[r2SCAN+U] CaMoO6Y2 in P1: B/G ratio = 2.35, longitudinal elastic wave velocity (v_l) = 6.64 km s⁻¹, v_t = 3.46 km s⁻¹, mean acoustic wave velocity = 3.88 km s⁻¹, Debye temp. = 482 K, minimum lattice thermal conductivity = 1.3 W m⁻¹ K⁻¹
[r2SCAN meta-GGA] Pd6SbTe2 in I4mm (remark: metallic, and in good metals electrons carry most of the heat): B/G ratio = 3.96, longitudinal elastic wave velocity (v_l) = 3.71 km s⁻¹, v_t = 1.61 km s⁻¹, mean acoustic wave velocity = 1.82 km s⁻¹, Debye temp. = 203 K, minimum lattice thermal conductivity = 0.54 W m⁻¹ K⁻¹
[r2SCAN meta-GGA] FeMoPt6 in P4/mmm (remark: metallic, and in good metals electrons carry most of the heat): B/G ratio = 2.58, longitudinal elastic wave velocity (v_l) = 4.63 km s⁻¹, v_t = 2.34 km s⁻¹, mean acoustic wave velocity = 2.62 km s⁻¹, Debye temp. = 317 K, minimum lattice thermal conductivity = 0.85 W m⁻¹ K⁻¹
[r2SCAN meta-GGA] BaNb2O4 in Pbcm: B/G ratio = 2.33, longitudinal elastic wave velocity (v_l) = 6.13 km s⁻¹, v_t = 3.20 km s⁻¹, mean acoustic wave velocity = 3.58 km s⁻¹, Debye temp. = 439 K, minimum lattice thermal conductivity = 1.2 W m⁻¹ K⁻¹
[r2SCAN meta-GGA] MnRh6Zn5 in Cmmm (remark: metallic, and in good metals electrons carry most of the heat): B/G ratio = 2.27, longitudinal elastic wave velocity (v_l) = 5.42 km s⁻¹, v_t = 2.85 km s⁻¹, mean acoustic wave velocity = 3.19 km s⁻¹, Debye temp. = 400 K, minimum lattice thermal conductivity = 1.1 W m⁻¹ K⁻¹
[r2SCAN meta-GGA] CaTiTeO6 in P312: B/G ratio = 2.06, longitudinal elastic wave velocity (v_l) = 6.39 km s⁻¹, v_t = 3.47 km s⁻¹, mean acoustic wave velocity = 3.87 km s⁻¹, Debye temp. = 492 K, minimum lattice thermal conductivity = 1.4 W m⁻¹ K⁻¹
[r2SCAN meta-GGA] AuCuO4Y2 in P-6m2: B/G ratio = 4.06, longitudinal elastic wave velocity (v_l) = 5.06 km s⁻¹, v_t = 2.18 km s⁻¹, mean acoustic wave velocity = 2.46 km s⁻¹, Debye temp. = 291 K, minimum lattice thermal conductivity = 0.83 W m⁻¹ K⁻¹
[r2SCAN meta-GGA] Ag2CrO4 in Pnma: B/G ratio = 6.08, longitudinal elastic wave velocity (v_l) = 3.73 km s⁻¹, v_t = 1.37 km s⁻¹, mean acoustic wave velocity = 1.56 km s⁻¹, Debye temp. = 194 K, minimum lattice thermal conductivity = 0.63 W m⁻¹ K⁻¹
[r2SCAN meta-GGA] Sc3Mn2IrGe3 in Amm2 (remark: metallic, and in good metals electrons carry most of the heat): B/G ratio = 1.54, longitudinal elastic wave velocity (v_l) = 5.41 km s⁻¹, v_t = 3.19 km s⁻¹, mean acoustic wave velocity = 3.54 km s⁻¹, Debye temp. = 409 K, minimum lattice thermal conductivity = 0.99 W m⁻¹ K⁻¹
[r2SCAN+rVV10] AsGaSnSr2 in P2_1/m: B/G ratio = 1.66, longitudinal elastic wave velocity (v_l) = 3.67 km s⁻¹, v_t = 2.12 km s⁻¹, mean acoustic wave velocity = 2.36 km s⁻¹, Debye temp. = 223 K, minimum lattice thermal conductivity = 0.44 W m⁻¹ K⁻¹
[r2SCAN meta-GGA] In7La3 in Cmmm (remark: metallic, and in good metals electrons carry most of the heat): B/G ratio = 1.87, longitudinal elastic wave velocity (v_l) = 3.35 km s⁻¹, v_t = 1.87 km s⁻¹, mean acoustic wave velocity = 2.08 km s⁻¹, Debye temp. = 205 K, minimum lattice thermal conductivity = 0.43 W m⁻¹ K⁻¹
[r2SCAN meta-GGA] SSn2Sr2Y2 in I4/mmm (remark: metallic, and in good metals electrons carry most of the heat): B/G ratio = 1.54, longitudinal elastic wave velocity (v_l) = 4.42 km s⁻¹, v_t = 2.61 km s⁻¹, mean acoustic wave velocity = 2.89 km s⁻¹, Debye temp. = 269 K, minimum lattice thermal conductivity = 0.52 W m⁻¹ K⁻¹
[r2SCAN meta-GGA] Au4CaZn6 in P-6m2 (remark: metallic, and in good metals electrons carry most of the heat): B/G ratio = 7.23, longitudinal elastic wave velocity (v_l) = 3.35 km s⁻¹, v_t = 1.14 km s⁻¹, mean acoustic wave velocity = 1.30 km s⁻¹, Debye temp. = 148 K, minimum lattice thermal conductivity = 0.46 W m⁻¹ K⁻¹
[r2SCAN+U] yttrium iron garnet (Y3Fe5O12): B/G ratio = 2.16, longitudinal elastic wave velocity (v_l) = 7.20 km s⁻¹, v_t = 3.85 km s⁻¹, mean acoustic wave velocity = 4.31 km s⁻¹, Debye temp. = 561 K, minimum lattice thermal conductivity = 1.6 W m⁻¹ K⁻¹ [measured: longitudinal speed of sound 7.29 km/s (garnet, 293 K), transverse speed of sound 3.87 km/s (garnet, single crystal), Debye temperature 510 K]
[r2SCAN+U] LiMnO4V in Cmcm: B/G ratio = 2.08, longitudinal elastic wave velocity (v_l) = 6.65 km s⁻¹, v_t = 3.60 km s⁻¹, mean acoustic wave velocity = 4.02 km s⁻¹, Debye temp. = 533 K, minimum lattice thermal conductivity = 1.5 W m⁻¹ K⁻¹
[r2SCAN meta-GGA] As4CuPdSr2 in Amm2 (remark: metallic, and in good metals electrons carry most of the heat): B/G ratio = 2.58, longitudinal elastic wave velocity (v_l) = 4.22 km s⁻¹, v_t = 2.13 km s⁻¹, mean acoustic wave velocity = 2.39 km s⁻¹, Debye temp. = 256 K, minimum lattice thermal conductivity = 0.61 W m⁻¹ K⁻¹
[r2SCAN meta-GGA] NbV4Ni4P4 in I4/m (remark: metallic, and in good metals electrons carry most of the heat): B/G ratio = 1.89, longitudinal elastic wave velocity (v_l) = 7.19 km s⁻¹, v_t = 4.00 km s⁻¹, mean acoustic wave velocity = 4.46 km s⁻¹, Debye temp. = 579 K, minimum lattice thermal conductivity = 1.6 W m⁻¹ K⁻¹
[r2SCAN meta-GGA] Remeika phase Co4La3Sn13 (remark: metallic, and in good metals electrons carry most of the heat): B/G ratio = 1.76, longitudinal elastic wave velocity (v_l) = 4.29 km s⁻¹, v_t = 2.44 km s⁻¹, mean acoustic wave velocity = 2.71 km s⁻¹, Debye temp. = 287 K, minimum lattice thermal conductivity = 0.64 W m⁻¹ K⁻¹ [measured: Debye temperature 220 K (polycrystal, calorimetric, T³ term of low-temperature specific heat)]
[r2SCAN meta-GGA] MgRuSi in Pnma (remark: metallic, and in good metals electrons carry most of the heat): B/G ratio = 2.29, longitudinal elastic wave velocity (v_l) = 6.43 km s⁻¹, v_t = 3.38 km s⁻¹, mean acoustic wave velocity = 3.78 km s⁻¹, Debye temp. = 453 K, minimum lattice thermal conductivity = 1.2 W m⁻¹ K⁻¹
[r2SCAN meta-GGA] CuInRhSr in R3m (remark: metallic, and in good metals electrons carry most of the heat): B/G ratio = 2.65, longitudinal elastic wave velocity (v_l) = 3.70 km s⁻¹, v_t = 1.85 km s⁻¹, mean acoustic wave velocity = 2.08 km s⁻¹, Debye temp. = 216 K, minimum lattice thermal conductivity = 0.50 W m⁻¹ K⁻¹
[r2SCAN+U] schafarzikite-type NiO4Sb2: B/G ratio = 2.94, longitudinal elastic wave velocity (v_l) = 4.04 km s⁻¹, v_t = 1.96 km s⁻¹, mean acoustic wave velocity = 2.20 km s⁻¹, Debye temp. = 265 K, minimum lattice thermal conductivity = 0.72 W m⁻¹ K⁻¹
[r2SCAN+rVV10] AgAu2GeTe4 in I-42m (remark: metallic, and in good metals electrons carry most of the heat): B/G ratio = 4.61, longitudinal elastic wave velocity (v_l) = 3.13 km s⁻¹, v_t = 1.28 km s⁻¹, mean acoustic wave velocity = 1.45 km s⁻¹, Debye temp. = 139 K, minimum lattice thermal conductivity = 0.33 W m⁻¹ K⁻¹
[r2SCAN+rVV10] PbCl2-type tin(II) chloride: B/G ratio = 2.12, longitudinal elastic wave velocity (v_l) = 2.91 km s⁻¹, v_t = 1.57 km s⁻¹, mean acoustic wave velocity = 1.75 km s⁻¹, Debye temp. = 175 K, minimum lattice thermal conductivity = 0.38 W m⁻¹ K⁻¹
[r2SCAN+U] Zn2NiF6 in C2/m: B/G ratio = 3.69, longitudinal elastic wave velocity (v_l) = 4.96 km s⁻¹, v_t = 2.21 km s⁻¹, mean acoustic wave velocity = 2.50 km s⁻¹, Debye temp. = 325 K, minimum lattice thermal conductivity = 1.0 W m⁻¹ K⁻¹